{"compound": "α-quartz GeO₂", "system": "(0001) biaxial strain, ε = +3%", "method": "HSE06 hybrid DFT", "remark": "without LO-TO splitting", "highest-frequency Γ mode without LO–TO splitting [cm⁻¹]": 977, "experiment": "unstrained GeO2 (P3121): highest zone-centre phonon = 960 cm⁻¹ (Raman)"}
{"compound": "Zr6PtZn", "space_group": "I4/mmm", "method": "r2SCAN meta-GGA", "g(EF) [per eV per atom]": 0.71}